Calculated properties

Q: What does HSE give for Au$_4$Ga$_3$Zr$_2$ in C2/m?
A: The density of states within about 0.2 eV of the Fermi level is 0.289 states/eV per atom.

Q: What does r2SCAN+rVV10 with HSE06 band edges give for Pm-3m CsBr(110) on P63/mmc MoSe2(0001)?
A: The valence offset (film less substrate) is -0.957 eV and the conduction offset (film less substrate) is 3.21 eV.

Task: estimate the r²SCAN result for Ba$_2$BiO$_6$Y in R-3 (at T = 300 K).
Answer: isochoric heat capacity 2.21 MJ/(m³ K) and cubic forces at classical thermal displacements percent of harmonic 15

Q: What does r2SCAN+rVV10 give for ClH$_2$S$_2$Y in P2$_1$/m?
A: The energy above hull is 10 meV/atom, the cohesive energy is 4.10 eV/atom and the density is 2.88 g/cm³.

Q: What does r2SCAN with spin–orbit coupling give for Co$_5$Ni in Cmmm?
A: The orbital moments (spins along a, Ni) is 0.037 μB.

Task: estimate the r²SCAN result for NbO$_4$Y in P2/c (at p = 5 GPa).
Answer: volume 11.9 Å³/atom
As measured, NbO4Y (C2/c) at ambient pressure has a volume of 12.36 Å³/atom (diffraction).

Q: What does r²SCAN give for MoN$_3$Sr in P1?
A: The volume is 14.3 Å³/atom.

Q: What does r²SCAN give for CdF$_6$KTl in P312?
A: The electron mass (in the ab plane) is 0.72 m_e and the electron mass (along c) is 0.99 m_e.

Task: estimate the r2SCAN+rVV10 result for HfTe3 in Cmcm.
Answer: barrier to sliding 4.48 meV/Å² and barrier to sliding, at the harder gap if there are two 4.48 meV/Å²

Q: What does r2SCAN with spin–orbit coupling give for holes in AgBiIn4S8 in R3m (remark: The undoped crystal's own electrons and holes change the coefficient by 10 μV/K or more up to 10¹⁸ per cm³ at 300 K, up to 10¹⁹ at 600 K and up to 10²⁰ at 900 K, and the second set's often at heavier doping and lower temperature too. Those values, of which some even have their sign reversed, hang on the gap, and on giving electrons and holes the same relaxation time. r2SCAN usually makes a gap too narrow. HSE06 gives these bands a gap of 0.66 eV)?
A: The highest power factor over relaxation time (300 K) is 19 ×10¹⁰ W/(m K² s), the highest power factor over relaxation time (600 K) is 25 ×10¹⁰ W/(m K² s) and the highest power factor over relaxation time (900 K) is 25 ×10¹⁰ W/(m K² s).

Q: What does r²SCAN give for Au$_3$Ge$_2$Sr$_3$ in Cmcm?
A: The interband ε2 (3 eV) is 6.2 and the interband ε2 (5 eV) is 4.6.

Task: estimate the r²SCAN result for a neutral B vacancy in B4C in Cm (site 2a at 0.69 0 0.81, B-rich).
Answer: defect formation energy 1.69 eV

Task: estimate the r2SCAN+U result for AtBiNiO$_6$ in P-31c.
Answer: hole mass (in the ab plane) 0.81 m_e and hole mass (along c) 0.83 m_e

Q: What does r2SCAN+rVV10 give for C$_{10}$H$_8$N$_4$O$_{14}$SYb$_2$ in C2/c?
A: The hole density of states mass is 3.8 m_e, the effective density of valence states at 300 K is 1.9e+20 per cm³, the distance to the next valence band of its spin is 0.00 eV and the distance to the valence top of the other spin is 0.02 eV.

Task: estimate the r2SCAN shifted to the HSE06 gap result for TlCuPuS3 in Cmcm.
Answer: refractive index at 589 nm (along a) 3.75, refractive index at 589 nm (along b) 2.75 and refractive index at 589 nm (along c) 4.27

Q: What does r²SCAN give for RbAu3S2 in P-3m1?
A: The energy of formation is -0.53 eV/atom.

Task: estimate the r²SCAN result for Ga$_2$Rh$_3$S$_2$ in R-3m.
Answer: shear modulus 62.3 GPa, Young's modulus 160 GPa, Poisson ratio 0.28, density 7.62 g/cm³, hydrostatic bulk modulus 123 GPa and universal anisotropy index 0.42

Task: estimate the HSE result for B on Al's site next to Mg on Al's site in wurtzite AlN in P63mc.
Answer: net spin moment (charge +1) 2 μB, net spin moment (charge 0) 1 μB and net spin moment (charge -1) 0 μB

Task: estimate the r²SCAN result for O$_3$RuSr in P2$_1$/m (remark: without LO-TO splitting).
Answer: top optical phonon 781 cm-1

Task: estimate the r2SCAN+rVV10 and r2SCAN result for BeCd$_3$Te$_4$ in P-43m.
Answer: strongest infrared line 394 cm-1, strongest infrared line's intensity 1004 km/mol, total infrared intensity 1652 km/mol and highest polar longitudinal frequency 406 cm-1

Q: What does r2SCAN+rVV10 give for AsCa$_2$P in P-6m2?
A: The field gradient Vzz (As) is 33.9 ×10²¹ V/m², the field gradient's asymmetry (As) is 0.00, the quadrupole coupling size (As) is 255 MHz, the highest NQR line (As) is 128 MHz, the field gradient Vzz (P) is 12.3 ×10²¹ V/m² and the field gradient's asymmetry (P) is 0.00.

Q: What does r2SCAN+rVV10 give for C10H10FeN4O10 in P-1?
A: The nearest neighbours (O–H) is 0.99 Å, the nearest neighbours (N–H) is 1.03 Å, the nearest neighbours (C–H) is 1.08 Å, the nearest neighbours (C–O) is 1.22 Å, the nearest neighbours (C–N) is 1.32 Å and the nearest neighbours (Fe–O) is 2.09 Å.

Q: What does r2SCAN+rVV10 give for P63/mmc Ru(0001) on P42/mnm SnO2(110) (remark: this method failed a lab check: work of separation)?
A: The work of separation is 2.16 J/m².

Task: estimate the r2SCAN+rVV10 with HSE06 band edges result for a Pd$_2$B (110)/CuRhO$_2$ (10-14) Schottky contact (remark: this method failed a lab check: a barrier's change between two metals on one substrate).
Answer: electron barrier 1.36 eV and hole barrier 0.93 eV

Task: estimate the r²SCAN result for NbNi$_3$ in Pmmn.
Answer: unscreened plasma energy of free electrons 3.50 eV, least unscreened plasma energy over polarisations 2.79 eV, lowest plasmon 10.00 eV, sunlight absorbed by an opaque piece 40 %, daylight through a 10 nm film 12 % and width of hyperbolic range 0.00 eV

Task: estimate the GGA-PBEsol result for the (11-20) surface of Sc6FeAs2 in P-62m (no spin).
Answer: surface energy 1.21 J/m2

Task: estimate the r²SCAN result for Co3Si in P63/mmc.
Answer: bulk modulus 217 GPa

Q: What does r²SCAN give for Au$_4$Ir$_3$La$_8$Ni in R-3m?
A: The mean Bader basin volume (La) is 22.9 Å³, the mean Bader basin volume (Ni) is 26.7 Å³, the mean Bader basin volume (Ir) is 32.0 Å³ and the mean Bader basin volume (Au) is 34.6 Å³.

Q: What does r2SCAN+rVV10 give for Br$_2$CsFGe in Cm?
A: The mean electron mass is 0.46 m_e.

Task: estimate the r2SCAN+rVV10 result for BiSbTh in P4/nmm.
Answer: states at the Fermi level per eV per atom of its element (Th 6d) 0.17, states at the Fermi level per eV per atom of its element (Th 5f) 0.16, states at the Fermi level per eV per atom of its element (Bi 6s) 0.033, states at the Fermi level per eV per atom of its element (Bi 6p) 0.34, states at the Fermi level per eV per atom of its element (Sb 5s) 0.004 and states at the Fermi level per eV per atom of its element (Sb 5p) 0.22

Q: What does r²SCAN give for the (110) surface of LaNi2Al3 in Cmcm (ending in Al over La)?
A: The work function is 3.30 eV.

Task: estimate the r²SCAN result for Y5RuIr2 in Pbam.
Answer: mean interband ε2 from 800 to 2500 nm 35